MgPt2Ga [I4/mmm] was studied in DFT (PBEsol), where its lowest optical-branch frequency at the BZ center (negative for an imaginary mode) equals 65.80 cm⁻¹, its basal-plane ρ_e-ph at room temperature equals 8.006 μΩ-cm, its c-axis electron-phonon resistivity at room temperature equals 3.191 μΩ-cm, its electron-phonon coupling constant λ equals 0.222 and its conduction-electron mean free path at room temperature equals 26.86 nm.
Within the study of doping limits (r2SCAN+rVV10, against HSE06's band edges), RbErZnTe₃ [Cmcm, orthorhombic] is found to have an n-type pinning energy below the CBM of 0.42 eV and a p-type Fermi-level pinning energy above the valence-band maximum of -0.43 eV.
Within r2SCAN meta-GGA, AgTa(PO₄)₂ [C2/m, monoclinic] is found to have a static dielectric constant of 8.6.
LuF3 [P-3m1] was studied in r2SCAN meta-GGA, where its formation energy relative to the convex hull equals 65 meV atom⁻¹, its cohesive energy E_c equals 6.07 eV atom⁻¹ and its density equals 6.97 g/cm³. Measurements on LuF3 (orthorhombic, Pnma) find a density of 8.3 g/cm³ (298 K).
A neutral nitrogen vacancy in Nb₃Al₂N [P4₁32, cubic] (N-rich) was studied in r2SCAN meta-GGA, where its formation energy equals 3.35 eV.
In₂B₂NSb₃ [P3m1, trigonal] was studied in PET-OMAD-S (machine-learned potential), where its stiffness matrix element C44 equals 4.75 GPa and its isotropic Poisson ratio (VRH) equals 0.369.
Within HSE06 hybrid DFT, Rb₄SnBr₆ [R3̄c, rhombohedral] is found to have a calculated smallest valence-to-conduction band separation at the same k-point of 4.16 eV, a calculated fundamental gap including spin–orbit effects of 3.93 eV and a calculated lowest direct energy gap with spin–orbit effects of 3.94 eV.
BaCuSn₂S₄ [Cmcm, orthorhombic] was studied in r2SCAN meta-GGA, where its interband imaginary permittivity ε″ at 3 eV equals 11 and its interband imaginary permittivity ε″ at 5 eV equals 8.4.
Ti3MnAl2 [Cmmm] was studied in r2SCAN with spin–orbit coupling, where its μ₀M_spin equals 0.13 T.
LiMgFeO₃ [Imm2, orthorhombic] was studied in r2SCAN+U, where its magnetic moment per atom equals 0.00 Bohr magnetons per atom.
Within DFT-LDA, MgPdCuSi [F-43m] is found to have a lowest optical-branch frequency at the BZ center (negative for an imaginary mode) of 112.5 cm⁻¹.
Within r2SCAN meta-GGA, Ag₂HgRuF₈ [P2/m, monoclinic] is found to have a formation energy relative to the convex hull of 14 meV atom⁻¹, a cohesive energy E_c of 3.27 eV atom⁻¹, a density of 5.97 g/cm³ and a ΔH_f (incl. SOC) of -1.636 eV atom⁻¹.
an InₓGa₁₋ₓAs (x = 0.9375)/AlAs heterostructure (substrate: In₀.₄₉Ga₀.₅₁As(110)) was studied in HSE06 with spin–orbit coupling, where its band offset CBM(AlAs) − CBM(In₀.₉₃₇₅Ga₀.₀₆₂₅As) equals 0.836 eV, its band offset VBM(In₀.₉₃₇₅Ga₀.₀₆₂₅As) − VBM(AlAs) equals 0.593 eV, its calculated bandgap of In₀.₉₃₇₅Ga₀.₀₆₂₅As equals 0.396 eV and its calculated bandgap of AlAs equals 1.83 eV.
Within r2SCAN meta-GGA, Ti2NbBi [P4/mmm] is found to have a Fermi-level density of states g(E_F) in the presence of SOC of 0.75 per eV per atom.
Within N12-SX, ordered Mg₀.₇₅Cd₀.₂₅Te [P4̄3m, cubic] is found to have a calculated bandgap energy of 2.78 eV. In the lab, Mg0.75Cd0.25Te (alloy, F-43m) shows a band gap of 2.8 eV (film).
Within HSE06 with spin–orbit coupling, positive charge carriers (holes) in Sr₂ScGaS₅ [Cmc2₁, orthorhombic] is found to have a 300 K Seebeck coefficient when doped to 1e+18 carriers per cubic centimeter of 566 μV/K, a 300 K Seebeck coefficient when doped to 1e+19 carriers per cubic centimeter of 370 μV/K, a 300 K Seebeck coefficient when doped to 1e+20 carriers per cubic centimeter of 190 μV/K and a 300 K Seebeck coefficient when doped to 1e+21 carriers per cubic centimeter of 66 μV/K.
Within r2SCAN meta-GGA, the (011̄2) face of ordered In₁.₅Al₀.₅F₃ [R3̄, rhombohedral] is found to have a surface energy per unit area of 0.14 J m⁻².
Within r2SCAN+rVV10, Cs₄Pm₃TmS₈ [R3̄m, rhombohedral] is found to have an energy separation ΔE to the next valence band of 0.00 eV.
Within r2SCAN meta-GGA, HfVCAs [P63mc] is found to have an interband imaginary permittivity ε″ at 0.5 eV of 57, an interband imaginary permittivity ε″ at 0.75 eV of 45, an interband imaginary permittivity ε″ at 1 eV of 40, an interband imaginary permittivity ε″ at 1.25 eV of 35, an interband imaginary permittivity ε″ at 1.5 eV of 28 and an interband imaginary permittivity ε″ at 2 eV of 17.
Within r2SCAN with spin–orbit coupling, positive charge carriers (holes) in AgPt₂Se₃ [P3̄m1, trigonal] (remark: The undoped crystal's own electrons and holes change the coefficient by 10 μV/K or more up to 10¹⁹ per cm³ at 300 K, up to 10²⁰ at 600 K and up to 10²¹ at 900 K, and the second set's often at heavier doping and lower temperature too. Those values, of which some even have their sign reversed, hang on the gap, and on giving electrons and holes the same relaxation time. r2SCAN usually makes a gap too narrow. HSE06 gives these bands a gap of 0.55 eV) is found to have a 900 K Seebeck coefficient when doped to 1e+18 carriers per cubic centimeter of -194 μV/K, a 900 K Seebeck coefficient when doped to 1e+19 carriers per cubic centimeter of -190 μV/K, a 900 K Seebeck coefficient when doped to 1e+20 carriers per cubic centimeter of -119 μV/K and a 900 K Seebeck coefficient when doped to 1e+21 carriers per cubic centimeter of 154 μV/K.
Ca₅LaPd₆ [Cmmm, orthorhombic] was studied in r2SCAN meta-GGA, where its EFG tensor eigenvalue V_zz for La equals 1.92 ×10²¹ V/m², its (V_xx − V_yy)/V_zz at the La site equals 0.65, its La quadrupolar coupling constant C_Q (absolute value) equals 9.59 MHz and its highest pure quadrupole resonance frequency of lanthanum equals 1.96 MHz.
tricalcium tungstate [R3̄, rhombohedral] was studied in r2SCAN meta-GGA, where its static dielectric constant equals 13.6. Experimentally, Ca3WO6 (P21/c) has a static permittivity of 15.3 (polycrystal, microwave dielectric measurement).
Within LDA (VWN), Y₃PdAg₂ [C2/m, monoclinic] is found to have a density of states N(E) averaged over approximately E_F ± 0.4 eV of 0.741 states/eV per atom.
Ca₈PtAg₂ [C2/m, monoclinic] was studied in r2SCAN meta-GGA, where its Fermi-level density of states g(E_F) in the presence of SOC equals 0.82 per eV per atom.
Within a learned potential, a-Si₀.₁As₀.₂₁Te₀.₂₆₂Se₀.₄₂₈ is found to have a density of 4.359 g/cm³, a number density of 30.597 atoms/nm³ and a ⟨r⟩ of 2.446.
NaFe(SeO₄)₂ [C2/m, monoclinic] was studied in r2SCAN+U and HSE06, where its frequency of the most intense IR-active phonon equals 770 cm⁻¹, its intensity of the strongest infrared line equals 1961 km/mol, its infrared intensity sum equals 7389 km/mol and its highest infrared-active longitudinal optical mode frequency equals 996 cm⁻¹.
Within r2SCAN meta-GGA, rock salt barium monosulfide [Fm3̄m, cubic] is found to have a stiffness matrix element C11 of 98.2 GPa and a stiffness matrix element C33 of 98.2 GPa.
A lithium dopant on a magnesium site in BiMg₂O₂(PO₄) [Pnma, orthorhombic] (4c (0.41, 0.25, 0.8)) was studied in r2SCAN with HSE06 band edges (remark: further charges may be stable), where its unpaired electron count at charge 0 equals 1 and its unpaired electron count at charge -1 equals 0.00.
Within r2SCAN+rVV10, C₁₁H₂₀Cl₃NO₃ [P2₁, monoclinic] is found to have an energy separation ΔE to the next valence band of 0.00 eV.
Within DD-r2SCANH, C7H5Br2NO2 [P-1] (-3% uniaxial strain along [001]) is found to have a calculated bandgap energy of 5.02 eV.
Within r2SCAN meta-GGA, Hf₄TaC₅ [R3̄m, rhombohedral] is found to have an interband imaginary permittivity ε″ at 0.5 eV of 31, an interband imaginary permittivity ε″ at 0.75 eV of 16, an interband imaginary permittivity ε″ at 1 eV of 11, an interband imaginary permittivity ε″ at 1.25 eV of 9.6, an interband imaginary permittivity ε″ at 1.5 eV of 9.3 and an interband imaginary permittivity ε″ at 2 eV of 14.
Within r2SCAN meta-GGA, neutral xenon at an interstitial site in magnesium hafnate [R3̄, rhombohedral] (70-atom supercell) is found to have a calculated maximum bandgap in the neighbourhood of the Fermi energy of 4.266 eV and a calculated HOMO-LUMO energy gap ΔE_HL of 4.266 eV.